compound	symmetry	system	functional	result	measured
cooperite (PtS)	-	under an applied pressure of 10 GPa	PET-OMAD-S (machine-learned potential)	lowest optical phonon at the zone centre (negative if imaginary) 108.6 cm⁻¹; mean linear thermal expansion coefficient at 300 K 1.802 10⁻⁶/K; thermal expansion coefficient across the c axis at 300 K 4.120 10⁻⁶/K; thermal expansion coefficient along the c axis at 300 K -2.834 10⁻⁶/K; mean Grüneisen parameter at 300 K 0.427; heat capacity at constant pressure at 300 K 42.50 J/(mol K)	PtS (P42/mmc) at ambient pressure: heat capacity = 43.4 J/(mol K) (298.15 K, evaluated table of thermochemical data)
CaAl2Si2-type Cd₂BaAs₂	P-3m1, No. 164	-	DFT (PBEsol)	lowest optical phonon at the zone centre (negative if imaginary) 54.91 cm⁻¹; mean linear thermal expansion coefficient at 300 K 14.25 10⁻⁶/K; thermal expansion coefficient across the c axis at 300 K 11.95 10⁻⁶/K; thermal expansion coefficient along the c axis at 300 K 18.86 10⁻⁶/K; mean Grüneisen parameter at 300 K 1.464; heat capacity at constant pressure at 300 K 123.55 J/(mol K)	-
trigonal Ga₃NP₂	P3m1, No. 156	-	PET-OMAD-S (machine-learned potential)	lowest optical phonon at the zone centre (negative if imaginary) 67.14 cm⁻¹; mean linear thermal expansion coefficient at 300 K 6.839 10⁻⁶/K; thermal expansion coefficient across the c axis at 300 K 8.743 10⁻⁶/K; thermal expansion coefficient along the c axis at 300 K 3.030 10⁻⁶/K; mean Grüneisen parameter at 300 K 0.952; heat capacity at constant pressure at 300 K 127.80 J/(mol K)	-
L12 MgAg₃	-	-	DFT (PBEsol)	lowest optical phonon at the zone centre (negative if imaginary) 107.2 cm⁻¹; mean linear thermal expansion coefficient at 300 K 18.43 10⁻⁶/K; mean Grüneisen parameter at 300 K 2.226; heat capacity at constant pressure at 300 K 100.28 J/(mol K); entropy at 298.15 K 157.16 J/(mol K)	-
rhombohedral HgMgSe₂	R3m, No. 160	-	DFT (PBEsol)	lowest optical phonon at the zone centre (negative if imaginary) 31.51 cm⁻¹; mean linear thermal expansion coefficient at 300 K 3.361 10⁻⁶/K; mean Grüneisen parameter at 300 K 0.345; heat capacity at constant pressure at 300 K 94.76 J/(mol K); entropy at 298.15 K 165.36 J/(mol K)	-
tetragonal Mo₃Ta	P4/mmm, No. 123	-	PET-OMAD-S (machine-learned potential)	lowest optical phonon at the zone centre (negative if imaginary) 123.9 cm⁻¹; mean linear thermal expansion coefficient at 300 K 5.419 10⁻⁶/K; thermal expansion coefficient across the c axis at 300 K 5.327 10⁻⁶/K; thermal expansion coefficient along the c axis at 300 K 5.602 10⁻⁶/K; mean Grüneisen parameter at 300 K 1.584; heat capacity at constant pressure at 300 K 94.16 J/(mol K)	-
hcp Ru	-	under an applied pressure of 1.5 GPa	DFT (PBEsol)	lowest optical phonon at the zone centre (negative if imaginary) 197.6 cm⁻¹; mean linear thermal expansion coefficient at 300 K 5.633 10⁻⁶/K; thermal expansion coefficient across the c axis at 300 K 5.061 10⁻⁶/K; thermal expansion coefficient along the c axis at 300 K 6.777 10⁻⁶/K; mean Grüneisen parameter at 300 K 2.045; heat capacity at constant pressure at 300 K 23.73 J/(mol K)	Ru (P63/mmc) at ambient pressure: linear thermal expansion coefficient = 6.4 10⁻⁶/K (298 K); Ru (hcp, P63/mmc) at ambient pressure: linear thermal expansion coefficient = 6.7 10⁻⁶/K (in the basal plane, 300 K); Ru (hexagonal, P63/mmc) at ambient pressure: linear thermal expansion coefficient = 8.8 10⁻⁶/K (along c, 323 K), heat capacity = 24.1 J/(mol K) (298 K)
MgS	P63mc	-	DFT (PBEsol)	lowest optical phonon at the zone centre (negative if imaginary) 59.65 cm⁻¹; mean linear thermal expansion coefficient at 300 K 4.185 10⁻⁶/K; mean Grüneisen parameter at 300 K 0.454; heat capacity at constant pressure at 300 K 43.92 J/(mol K); entropy at 298.15 K 51.98 J/(mol K)	MgS (Fm-3m): heat capacity = 45.6 J/(mol K) (298.15 K, evaluated compilation), standard entropy = 50.4 J/(mol K) (298 K); MgS (cubic, Fm-3m): linear thermal expansion coefficient = 14.6 10⁻⁶/K
cubic BaCl₂	-	-	DFT (PBEsol)	lowest optical phonon at the zone centre (negative if imaginary) 130.6 cm⁻¹; mean linear thermal expansion coefficient at 300 K 21.91 10⁻⁶/K; mean Grüneisen parameter at 300 K 1.748; heat capacity at constant pressure at 300 K 74.97 J/(mol K); entropy at 298.15 K 122.40 J/(mol K)	BaCl2 (Pnma): heat capacity = 75.1 J/(mol K) (298.15 K), standard entropy = 123.68 J/(mol K)
cubic NbO	Pm-3m, No. 221	under an applied pressure of 3 GPa	PET-OMAD-S (machine-learned potential)	lowest optical phonon at the zone centre (negative if imaginary) 145.2 cm⁻¹; mean linear thermal expansion coefficient at 300 K 5.374 10⁻⁶/K; mean Grüneisen parameter at 300 K 1.458; heat capacity at constant pressure at 300 K 40.78 J/(mol K); entropy at 298.15 K 42.26 J/(mol K)	NbO (Pm-3m) at ambient pressure: linear thermal expansion coefficient = 4.8 10⁻⁶/K (295 to 1123 K, quoted in a table), heat capacity = 9.86 cal/(mol K) (298 K), standard entropy = 48.1 J/(mol K) (298 K)
rhombohedral YKSe₂	R-3m, No. 166	-	PET-OMAD-S (machine-learned potential)	lowest optical phonon at the zone centre (negative if imaginary) 97.75 cm⁻¹; mean linear thermal expansion coefficient at 300 K 17.06 10⁻⁶/K; thermal expansion coefficient across the c axis at 300 K 22.38 10⁻⁶/K; thermal expansion coefficient along the c axis at 300 K 6.435 10⁻⁶/K; mean Grüneisen parameter at 300 K 1.405; heat capacity at constant pressure at 300 K 98.60 J/(mol K)	-
tetragonal Al₂InPAs₂	I-4m2, No. 119	-	DFT (PBEsol)	lowest optical phonon at the zone centre (negative if imaginary) 62.51 cm⁻¹; mean linear thermal expansion coefficient at 300 K 3.962 10⁻⁶/K; mean Grüneisen parameter at 300 K 0.537; heat capacity at constant pressure at 300 K 133.98 J/(mol K); entropy at 298.15 K 176.16 J/(mol K)	-
wurtzite ZnTe	P6₃mc, No. 186	-	DFT (PBEsol)	lowest optical phonon at the zone centre (negative if imaginary) 44.19 cm⁻¹; mean linear thermal expansion coefficient at 300 K 8.009 10⁻⁶/K; thermal expansion coefficient across the c axis at 300 K 7.923 10⁻⁶/K; thermal expansion coefficient along the c axis at 300 K 8.182 10⁻⁶/K; mean Grüneisen parameter at 300 K 0.839; heat capacity at constant pressure at 300 K 48.36 J/(mol K)	ZnTe (F-43m): linear thermal expansion coefficient = 8.2 10⁻⁶/K (300 K); ZnTe (cubic, F-43m): linear thermal expansion coefficient = 8.19 10⁻⁶/K (283 K), heat capacity = 51 J/(mol K) (300 K); ZnTe (zincblende, F-43m): Grüneisen parameter = 0.07 (low-temperature limit, from thermal expansion)
HfSiO	P4/nmm	-	PET-OMAD-S (machine-learned potential)	lowest optical phonon at the zone centre (negative if imaginary) 101.2 cm⁻¹; mean linear thermal expansion coefficient at 300 K 11.87 10⁻⁶/K; thermal expansion coefficient across the c axis at 300 K 14.02 10⁻⁶/K; thermal expansion coefficient along the c axis at 300 K 7.571 10⁻⁶/K; mean Grüneisen parameter at 300 K 2.374; heat capacity at constant pressure at 300 K 64.65 J/(mol K)	-
hexagonal-diamond Ge	-	under an applied pressure of 1.5 GPa	DFT (PBEsol)	lowest optical phonon at the zone centre (negative if imaginary) 43.23 cm⁻¹; mean linear thermal expansion coefficient at 300 K 4.865 10⁻⁶/K; thermal expansion coefficient across the c axis at 300 K 4.670 10⁻⁶/K; thermal expansion coefficient along the c axis at 300 K 5.253 10⁻⁶/K; mean Grüneisen parameter at 300 K 0.641; heat capacity at constant pressure at 300 K 23.09 J/(mol K)	Ge (Fd-3m): linear thermal expansion coefficient = 5.8 10⁻⁶/K (p-type); Ge (Fd-3m) at ambient pressure: Grüneisen parameter = 0.76 (high-temperature value, thermal expansion); Ge (cubic, Fd-3m) at ambient pressure: linear thermal expansion coefficient = 6.1 10⁻⁶/K, heat capacity = 23.4 J/(mol K) (single crystal); Ge (diamond (A4), Fd-3m) at ambient pressure: linear thermal expansion coefficient = 6 10⁻⁶/K (mean value)
TaSiC2	P-4m2	-	PET-OMAD-S (machine-learned potential)	lowest optical phonon at the zone centre (negative if imaginary) 96.76 cm⁻¹; mean linear thermal expansion coefficient at 300 K 2.288 10⁻⁶/K; mean Grüneisen parameter at 300 K 0.629; heat capacity at constant pressure at 300 K 66.76 J/(mol K); entropy at 298.15 K 65.76 J/(mol K)	-
Ga3AlP4	P3m1	-	PET-OMAD-S (machine-learned potential)	lowest optical phonon at the zone centre (negative if imaginary) 59.36 cm⁻¹; mean linear thermal expansion coefficient at 300 K 5.130 10⁻⁶/K; thermal expansion coefficient across the c axis at 300 K 5.704 10⁻⁶/K; thermal expansion coefficient along the c axis at 300 K 3.984 10⁻⁶/K; mean Grüneisen parameter at 300 K 0.679; heat capacity at constant pressure at 300 K 173.84 J/(mol K)	-
rhombohedral LaRbS₂	R-3m, No. 166	-	DFT (PBEsol)	lowest optical phonon at the zone centre (negative if imaginary) 68.99 cm⁻¹; mean linear thermal expansion coefficient at 300 K 14.78 10⁻⁶/K; thermal expansion coefficient across the c axis at 300 K 10.59 10⁻⁶/K; thermal expansion coefficient along the c axis at 300 K 23.15 10⁻⁶/K; mean Grüneisen parameter at 300 K 1.344; heat capacity at constant pressure at 300 K 96.92 J/(mol K)	-
rhombohedral ZnHgSe₂	R3m, No. 160	-	DFT (PBEsol)	lowest optical phonon at the zone centre (negative if imaginary) 30.10 cm⁻¹; mean linear thermal expansion coefficient at 300 K 5.272 10⁻⁶/K; mean Grüneisen parameter at 300 K 0.569; heat capacity at constant pressure at 300 K 96.32 J/(mol K); entropy at 298.15 K 172.76 J/(mol K)	-
tetragonal Mo₂Ta	I4/mmm, No. 139	-	DFT (PBEsol)	lowest optical phonon at the zone centre (negative if imaginary) 168.0 cm⁻¹; mean linear thermal expansion coefficient at 300 K 4.861 10⁻⁶/K; thermal expansion coefficient across the c axis at 300 K 4.810 10⁻⁶/K; thermal expansion coefficient along the c axis at 300 K 4.964 10⁻⁶/K; mean Grüneisen parameter at 300 K 1.553; heat capacity at constant pressure at 300 K 71.10 J/(mol K)	-
hcp Mg	P6₃/mmc, No. 194	-	DFT (PBEsol)	lowest optical phonon at the zone centre (negative if imaginary) 126.4 cm⁻¹; mean linear thermal expansion coefficient at 300 K 23.33 10⁻⁶/K; thermal expansion coefficient across the c axis at 300 K 20.71 10⁻⁶/K; thermal expansion coefficient along the c axis at 300 K 28.57 10⁻⁶/K; mean Grüneisen parameter at 300 K 1.517; heat capacity at constant pressure at 300 K 24.51 J/(mol K)	linear thermal expansion coefficient = 26 10⁻⁶/K (293 to 373 K), linear thermal expansion coefficient = 27.1 10⁻⁶/K (in the basal plane, 293 K), linear thermal expansion coefficient = 26 10⁻⁶/K (along c, 293 K), Grüneisen parameter = 1.42, heat capacity = 24.8 J/(mol K) (hcp, 293 K)
tetragonal W₂Nb	I4/mmm, No. 139	-	DFT (PBEsol)	lowest optical phonon at the zone centre (negative if imaginary) 159.3 cm⁻¹; mean linear thermal expansion coefficient at 300 K 4.687 10⁻⁶/K; thermal expansion coefficient across the c axis at 300 K 4.486 10⁻⁶/K; thermal expansion coefficient along the c axis at 300 K 5.090 10⁻⁶/K; mean Grüneisen parameter at 300 K 1.594; heat capacity at constant pressure at 300 K 71.55 J/(mol K)	-
NaTl-type AlLi	-	-	DFT (PBEsol)	lowest optical phonon at the zone centre (negative if imaginary) 272.5 cm⁻¹; mean linear thermal expansion coefficient at 300 K 20.53 10⁻⁶/K; mean Grüneisen parameter at 300 K 1.342; heat capacity at constant pressure at 300 K 44.62 J/(mol K); entropy at 298.15 K 45.62 J/(mol K)	standard entropy = 46.9 J/(mol K) (298 K)
half-Heusler SnNiTi	-	-	DFT (PBEsol)	lowest optical phonon at the zone centre (negative if imaginary) 225.9 cm⁻¹; mean linear thermal expansion coefficient at 300 K 8.442 10⁻⁶/K; mean Grüneisen parameter at 300 K 1.548; heat capacity at constant pressure at 300 K 69.81 J/(mol K); entropy at 298.15 K 86.37 J/(mol K)	linear thermal expansion coefficient = 10.3 10⁻⁶/K (cubic half-Heusler, 295 K, temperature-dependent powder X-ray diffraction)
smithsonite (ZnCO₃)	-	-	DFT (PBEsol)	lowest optical phonon at the zone centre (negative if imaginary) 150.5 cm⁻¹; mean linear thermal expansion coefficient at 300 K 10.90 10⁻⁶/K; mean Grüneisen parameter at 300 K 1.460; heat capacity at constant pressure at 300 K 80.05 J/(mol K); entropy at 298.15 K 80.85 J/(mol K)	linear thermal expansion coefficient = 9.07 10⁻⁶/K (calcite type, in the basal plane, 298 K), heat capacity = 79.7 J/(mol K) (298 K), standard entropy = 82.4 J/(mol K) (smithsonite, 298 K)
trigonal AlInP₂	P3m1, No. 156	-	DFT (PBEsol)	lowest optical phonon at the zone centre (negative if imaginary) 72.24 cm⁻¹; mean linear thermal expansion coefficient at 300 K 3.354 10⁻⁶/K; thermal expansion coefficient across the c axis at 300 K 3.340 10⁻⁶/K; thermal expansion coefficient along the c axis at 300 K 3.382 10⁻⁶/K; mean Grüneisen parameter at 300 K 0.480; heat capacity at constant pressure at 300 K 87.04 J/(mol K)	-
tetragonal ScCo₂Si₂	I4/mmm, No. 139	-	DFT (PBEsol)	lowest optical phonon at the zone centre (negative if imaginary) 196.8 cm⁻¹; mean linear thermal expansion coefficient at 300 K 7.952 10⁻⁶/K; mean Grüneisen parameter at 300 K 1.517; heat capacity at constant pressure at 300 K 108.70 J/(mol K); entropy at 298.15 K 111.25 J/(mol K)	-
tetragonal Ag₂SrSi₂	I4/mmm, No. 139	-	DFT (PBEsol)	lowest optical phonon at the zone centre (negative if imaginary) 90.88 cm⁻¹; mean linear thermal expansion coefficient at 300 K 14.90 10⁻⁶/K; mean Grüneisen parameter at 300 K 1.871; heat capacity at constant pressure at 300 K 120.60 J/(mol K); entropy at 298.15 K 175.05 J/(mol K)	-
trigonal Mg₂SrAs₂	P-3m1, No. 164	-	PET-OMAD-S (machine-learned potential)	lowest optical phonon at the zone centre (negative if imaginary) 108.3 cm⁻¹; mean linear thermal expansion coefficient at 300 K 15.43 10⁻⁶/K; thermal expansion coefficient across the c axis at 300 K 11.61 10⁻⁶/K; thermal expansion coefficient along the c axis at 300 K 23.06 10⁻⁶/K; mean Grüneisen parameter at 300 K 1.389; heat capacity at constant pressure at 300 K 119.35 J/(mol K)	-
cubic Ru₂P	Fm-3m, No. 225	-	PET-OMAD-S (machine-learned potential)	lowest optical phonon at the zone centre (negative if imaginary) 191.4 cm⁻¹; mean linear thermal expansion coefficient at 300 K 7.422 10⁻⁶/K; mean Grüneisen parameter at 300 K 1.887; heat capacity at constant pressure at 300 K 67.53 J/(mol K); entropy at 298.15 K 80.31 J/(mol K)	-
anatase TiO2	I41/amd	at 5 GPa	DFT (PBEsol)	lowest optical phonon at the zone centre (negative if imaginary) 151.1 cm⁻¹; mean linear thermal expansion coefficient at 300 K 4.033 10⁻⁶/K; mean Grüneisen parameter at 300 K 0.831; heat capacity at constant pressure at 300 K 55.20 J/(mol K); entropy at 298.15 K 50.55 J/(mol K)	TiO2 (I41/amd) at ambient pressure: linear thermal expansion coefficient = 5.78 10⁻⁶/K (298.15 K, synchrotron powder X-ray diffraction); TiO2 (anatase, I41/amd) at ambient pressure: heat capacity = 55.3 J/(mol K) (298.15 K), standard entropy = 49.92 J/(mol K) (298 K); TiO2 (rutile, P42/mnm) at ambient pressure: Grüneisen parameter = 1.65 (293 K)
half-Heusler NiTiSb	-	-	DFT (PBEsol)	lowest optical phonon at the zone centre (negative if imaginary) 214.0 cm⁻¹; mean linear thermal expansion coefficient at 300 K 9.701 10⁻⁶/K; mean Grüneisen parameter at 300 K 1.714; heat capacity at constant pressure at 300 K 73.47 J/(mol K); entropy at 298.15 K 97.44 J/(mol K)	-